Calculated properties

- SnSb4Te7 (space group P-3m1, No. 164): r²SCAN+rVV10 ΔH_f -0.16 eV per atom [measured: formation enthalpy = -0.1748 eV/atom (298 K, EMF measurements)]
- GaCoGe (space group F-43m, No. 216): DFT-r2SCAN ΔH_f -0.06 eV per atom
- Sr2InGa2 (space group P4/mbm): DFT-r2SCAN ΔH_f -0.45 eV per atom
- Pu3BiRb4Se8 (space group R-3m, No. 166): r²SCAN+rVV10 ΔH_f -1.60 eV per atom
- Sc5Se4S2 (space group C2/m): DFT-r2SCAN ΔH_f -2.03 eV per atom
- Pt2Rb3O6 (space group R-3, No. 148): DFT-r2SCAN ΔH_f -1.13 eV per atom
- In2FeTeSe3 (space group P1, No. 1): r²SCAN+rVV10 ΔH_f -0.49 eV per atom
- RbFeP3O9 (space group P1): r²SCAN+U ΔH_f -2.39 eV per atom
- Zn3CdS4 (space group Amm2, No. 38): DFT (LDA) (remark: doubtful: it includes the strain energy of another functional's geometry) ΔH_f -0.81 eV per atom
- MnPbBr6 (space group P-31m, No. 162): r²SCAN+U+rVV10 ΔH_f -0.70 eV per atom
- IrCdF6 (space group R-3, No. 148): DFT-r2SCAN ΔH_f -1.98 eV per atom
- PtPdRhMo (space group P4mm, No. 99): DFT-r2SCAN ΔH_f -0.21 eV per atom
- Pd10NbTa (space group C2/m, No. 12): DFT-r2SCAN ΔH_f -0.39 eV per atom
- Ir4ErMg (space group F-43m, No. 216): SCAN+rVV10 ΔH_f -0.75 eV per atom
- WTaAs2 (space group P2_1/c, No. 14), periodic 2/2 multilayer: DFT-HSE06 ΔH_f -0.34 eV per atom
- SnAgLa (space group F-43m, No. 216): DFT-r2SCAN ΔH_f -0.67 eV per atom
- Ag2MgGeS4 (space group I-42m, No. 121): TM ΔH_f -0.51 eV per atom
- FeO (space group P-1, No. 2): r²SCAN+U ΔH_f -1.43 eV per atom [measured: FeO (Fm-3m): formation enthalpy = -63.7 kcal/mol (nominal FeO)]
- CTiV (space group P3m1, No. 156), periodic 1/1 multilayer: DFT (LDA) (remark: doubtful: it includes the strain energy of another functional's geometry) ΔH_f -0.56 eV per atom
- In2Mg4Rh3Pt3 (space group Pmma, No. 51), periodic 2/2 multilayer: DFT-HSE06 ΔH_f -0.79 eV per atom
- In2CdGeO6 (space group R-3, No. 148): PBEsol+D3 ΔH_f -1.54 eV per atom
- Co3Mg2Ge (space group P6_3/mmc, No. 194): DFT-r2SCAN ΔH_f -0.14 eV per atom
- AgTi (space group Imma, No. 74): DFT-HSE06 (remark: doubtful: it includes the strain energy of another functional's geometry) ΔH_f 0.16 eV per atom [measured: AgTi (P4/nmm): formation enthalpy = -3.199 kJ/mol (powder, direct synthesis calorimetry)]
- WTaO4 (space group Pmn2_1, No. 31): SCAN (remark: doubtful: it includes the strain energy of another functional's geometry) ΔH_f -2.37 eV per atom
- Au5ZrSc4 (space group Pmmm, No. 47): DFT-r2SCAN ΔH_f -0.79 eV per atom
- Ga4Sb3P (space group P-43m): DFT-r2SCAN ΔH_f -0.25 eV per atom
- AuTl2Br4 (space group P4/mmm, No. 123): r²SCAN+rVV10 ΔH_f -0.60 eV per atom
- Cr3Ge0.5Ir0.5 (space group Pm-3n), random alloy: DFT-r2SCAN ΔH_f -0.02 eV per atom
- RhZrHfSc (space group P4mm, No. 99): DFT-r2SCAN ΔH_f -0.48 eV per atom
- RbMnC3N3 (space group P2_1/c, No. 14): DFT-r2SCAN ΔH_f -0.22 eV per atom
- La2MgMoO6 (space group P-1): r²SCAN+U ΔH_f -3.18 eV per atom
- VFe2O5 (space group P4_122, No. 91): r²SCAN+U ΔH_f -1.93 eV per atom